Compound & Space group & Case & Method & Remark & Result & expt. \\
\hline
NaLaCdCl$_{6}$ & #163 & - & HSE06 & - & calculated E$_{g}$ 5.72 eV & - \\
PtI$_{4}$ & #61 & - & HSE06 & - & calculated E$_{g}$ 1.35 eV & - \\
Cd4S2TeSe & I-4 & - & HSE06 & - & isotropic shear modulus μ (Hill approximation) 16.89 GPa; E$_{Hill}$ 45.70 GPa; alloy formation enthalpy from the I$\bar{4}$2d parent compounds Cd$_{2}$SSe and Cd$_{2}$STe 4.739 meV/atom; Poisson's ratio (Voigt–Reuss–Hill average) 0.353; longitudinal sound velocity v$_{l}$ (polycrystalline) 3.768 km s⁻¹; isotropic aggregate V$_{S}$ 1.798 km s⁻¹ & - \\
Cu2CoGa & P4/mmm & - & r2SCAN & - & orbital-resolved DOS at E$_{F}$ for Cu 3d (eV⁻¹ per Cu atom) 0.071; orbital-resolved DOS at E$_{F}$ for Co 3d (eV⁻¹ per Co atom) 0.26; orbital-resolved DOS at E$_{F}$ for Ga 4s (eV⁻¹ per Ga atom) 0.041; orbital-resolved DOS at E$_{F}$ for Ga 4p (eV⁻¹ per Ga atom) 0.32 & - \\
BaHfV$_{2}$O$_{8}$ & #164 & +2% biaxial strain in the (10-10) plane, other dimensions held & PBEsol & - & frequency of the lowest Γ-point optical mode (negative values denote imaginary frequencies) -35.79 cm^-1; average high-frequency dielectric constant 3.844; long-wavelength index of refraction (isotropic average) 1.961 & - \\
Mg2Ir12Si7 & P-6 & - & r2SCAN & - & ε″ (interband, 3 eV) 17; ε″ (interband, 5 eV) 8.9 & - \\
Ba$_{3}$CaS$_{4}$ & #65 & - & r2SCAN+rVV10 & - & Bader volume averaged over Ba sites 26.9 Å3; Bader volume averaged over Ca sites 15.0 Å3; Bader volume averaged over S sites 36.5 Å3 & - \\
La2Sc2Bi2P & I4/mmm & - & r2SCAN+rVV10 & - & orbital-resolved DOS at E$_{F}$ for La 5d (eV⁻¹ per La atom) 1.13; orbital-resolved DOS at E$_{F}$ for La 4f (eV⁻¹ per La atom) 0.14; orbital-resolved DOS at E$_{F}$ for Sc 3d (eV⁻¹ per Sc atom) 1.09; orbital-resolved DOS at E$_{F}$ for Bi 6s (eV⁻¹ per Bi atom) 0.014; orbital-resolved DOS at E$_{F}$ for Bi 6p (eV⁻¹ per Bi atom) 0.12; orbital-resolved DOS at E$_{F}$ for P 3p (eV⁻¹ per P atom) 0.12 & - \\
EuAuIn$_{4}$ & #63 & (001) surface, terminated by half a plane of EuAuIn, with In beneath & r2SCAN & - & γ$_{surf}$ 0.74 J/m² & - \\
LuPtSi & #62 & - & PET-OMAD-S (machine-learned potential) & - & cell volume per atom 17.5 Å^3/atom & - \\
P-3m1 Ag2F(01-11) on Im-3m V(110) & - & - & r2SCAN+rVV10 & - & work of separation (WoS) 3.60 J/m²; shortest nearest-neighbour distance across the interface 2.00 Å; contact potential difference (CPD) -0.25 eV & - \\
8H-SiC & - & -2.4% biaxial strain in the (11-20) plane & HSE06 & - & cell volume per atom 9.9 Å^3/atom & unstrained SiC (8-layer polytype, P63mc): volume 10.34 Å³/atom (diffraction) \\
LuW2C3 & P63/mmc & - & r2SCAN & - & cell volume per atom 11.3 Å^3/atom & - \\
WPd$_{2}$Pt & #139 & +3% biaxial strain in the (001) plane & MS-B86bl & - & density of electronic states g(E) within roughly 0.2 eV on either side of the Fermi level 0.680 states/eV per atom; mean magnitude of the group velocity on the Fermi surface 4.086 10⁵ m/s & - \\
La3FeAg & C2/m & - & r2SCAN & - & formation enthalpy -0.02 eV per atom & - \\
HgGa4P4Se & R3m & at 600 K & r2SCAN & - & ω at 50% κ$_{ph}$ accumulation 90 cm^-1; ω at 90% κ$_{ph}$ accumulation 139 cm^-1 & - \\
Ni$_{6}$InAs & #123 & - & r2SCAN & metallic, and in good metals electrons carry most of the heat & Pugh's ratio B/G 2.57; longitudinal sound velocity 5.52 km s⁻¹; transverse speed of sound 2.80 km s⁻¹; Debye velocity 3.13 km s⁻¹; Debye temperature 409 K; κ$_{L}$,min 1.2 W/m-K & - \\
Sc$_{11}$Ga$_{4}$Al$_{9}$ & #65 & - & r2SCAN & - & average Bader charge of Sc 1.32 e; average Bader charge of Ga -1.85 e; average Bader charge of Al -0.78 e & - \\
YRhAl$_{5}$ & #123 & - & r2SCAN & - & ρ(300 K) 11.3 micro-ohm cm & - \\
La$_{3}$Ga$_{2}$Ge$_{2}$ & #12 & - & r2SCAN & - & ε″ (interband, 0.5 eV) 33; ε″ (interband, 0.75 eV) 30; ε″ (interband, 1 eV) 23; ε″ (interband, 1.25 eV) 17; ε″ (interband, 1.5 eV) 17; ε″ (interband, 2 eV) 18 & - \\
CdIn$_{2}$SnO$_{6}$ & #146 & - & r2SCAN & - & frequency of the lowest Γ-point optical mode (negative values denote imaginary frequencies) 105.8 cm^-1; average high-frequency dielectric constant 4.438; long-wavelength index of refraction (isotropic average) 2.107 & - \\
Nb2AuC & R3m & - & r2SCAN & - & compression modulus 201 GPa & - \\
ScMg$_{3}$ & #225 & - & r2SCAN & - & compression modulus 46 GPa & - \\
BaHfSe3 & R-3c & - & MACE-MPA-0 (machine-learned potential) & - & frequency of the lowest Γ-point optical mode (negative values denote imaginary frequencies) 11.40 cm^-1 & - \\
Zr$_{3}$Ru & #123 & (110) surface & r2SCAN & - & work function Φ 3.90 eV & - \\
PmZnSbO & P4/nmm & - & r2SCAN & - & shortest Pm–O bond length 2.35 Å; shortest Zn–Sb bond length 2.71 Å & - \\
PbAcO$_{2}$Cl & #107 & - & r2SCAN+rVV10 & - & basal-plane hole effective mass 1.5 m0; hole eff. mass (c direction) 1.9 m0 & - \\
KGaGeSe$_{3}$ & #63 & - & r2SCAN+rVV10 shifted to the HSE06 gap & - & calculated offset of the absorption onset above the band gap 0.37 eV; direct absorption edge (α = 10 μm⁻¹) 1.55 eV; linear absorption coefficient (direct transitions, 589 nm) 10 per μm; η$_{max}$ of an ideal 0.5 μm thick solar cell (direct transitions only) 21.5 % & - \\
Mg2OSe & Pmmn & - & r2SCAN & - & electron effective mass for density of states calculations 0.27 m0; effective density of states for electrons at T = 300 K 3.4e+18 per cm³; CB1–CB2 separation 0.06 eV; m$_{h}$ 0.65 m0; hole DOS effective mass 2.7 m0; VB effective density of states at 300 K 1.1e+20 per cm³ & - \\
YRuGeSi & #11 & - & r2SCAN & - & average Bader charge of Y 1.70 e; average Bader charge of Ru -1.36 e; average Bader charge of Ge -0.84 e; average Bader charge of Si 0.50 e & - \\
Pd2Pt3Ga & C2/m & - & r2SCAN & - & Bader volume averaged over Pd sites 14.7 Å3; Bader volume averaged over Pt sites 16.6 Å3; Bader volume averaged over Ga sites 10.6 Å3 & - \\
MnRhPdAl & #119 & - & r2SCAN & - & unscreened free-carrier plasma energy ħω_p 3.49 eV; minimum Drude plasma frequency over polarization directions 3.32 eV; lowest volume plasmon energy E$_{p}$ 16.95 eV; opaque-surface solar absorptance α$_{sol}$ 42 %; VLT (10 nm film) 19 %; hyperbolic bandwidth 0.00 eV & - \\